First-principles data

Formula	Symmetry	Case	experimental value	Functional	Remark	Result
Pd	-	-1.2% [001] uniaxial strain	unstrained Pd (Fm-3m): plasma energy = 5.46 eV (Drude fit by eye to infrared optical constants), plasma energy = 6.5 eV (crystalline, Drude range up to 0.16 eV, damping 0.16 eV, optical), plasma energy = 5.67 eV (from infrared Drude fit, optical)	DFT (LDA)	-	D(E) averaged from about 0.2 eV below to about 0.2 eV above EF 2.120 states/eV per atom; mean Fermi velocity ⟨vF⟩ 3.014 10⁵ m/s; direction-averaged Drude plasma frequency 7.504 eV; bare in-plane plasma frequency ωp,ab 7.525 eV; unscreened plasma frequency along c 7.462 eV; bulk resistivity × MFP, directional mean 4.014 10⁻¹⁶ Ω m²
SnSi2C3	Imm2	2D sheet, 2L	-	rev-vdW-DF2	doubtful	cleaving energy 0.35 J/m^2
CaCu5-type Ni5La	-	-	-	DFT-r2SCAN	-	maximum on-site magnetic moment 0.49 μB; saturation magnetization 0.25 T; magnitude of the spin polarization at the Fermi level 56 %; ferromagnetic stabilization energy relative to the lowest competing magnetic order 27 meV per magnetic atom
Ca2ZnN2	I4/mmm	+1.6% biaxial strain in the (001) plane	-	DFT-PBEsol	-	lowest optical-branch frequency at the BZ center (negative for an imaginary mode) 152.8 cm-1; mean κ_lat (T = 300 K) 8.776 W/mK; lattice thermal conductivity perpendicular to the c axis at room temperature 7.219 W/mK; κph ∥ c at room temperature 11.89 W/mK; isotopically pure lattice thermal conductivity κ_pure at room temperature, averaged over x, y and z 9.253 W/mK
Cs7Fe2Cl11	C2/m	-	-	r2SCAN+U+rVV10	-	ρ_calc 3.83 g/cm3; energy above the convex hull of competing phases 27 meV atom⁻¹
Si3Ge3N8	Pm	(001)-plane biaxial strain: -1.2%	-	DFT-PBE	doubtful	directionally averaged hole effective mass (harmonic mean) 1.562 m_0; E_strain 4.339 meV atom⁻¹
Mn2PbO4	P21/m	-	-	r2SCAN+U+rVV10	-	ρ_calc 7.60 g/cm3; energy above the convex hull of competing phases 88 meV atom⁻¹
half-Heusler RhTiSb	-	-	-	PET-OMAD-S (machine-learned potential)	without LO-TO splitting	highest Γ-point phonon frequency 220 cm-1
Al2GaN3	Cm	(001)-plane biaxial strain: +3.6%	Al2GaN3 (alloy, P63mc): band gap = 4.87 eV (film, optical transmittance and reflectance)	PBE0+D4	-	calculated electronic band gap 4.64 eV
Al2MnBeO6	Pmn21	-	-	r2SCAN+U	the magnetic order is undecided	maximum on-site magnetic moment 2.55 μB; saturation magnetization 0.41 T; ferromagnetic stabilization energy relative to the lowest competing magnetic order 0.0 meV per magnetic atom
fluorite CdF2	-	-	band gap = 8.0 eV (approximate value)	DFT-HSE06	-	calculated electronic band gap 5.22 eV
RuWTiC	P-6m2	-	-	LAK	-	D(E) averaged from about 0.2 eV below to about 0.2 eV above EF 0.469 states/eV per atom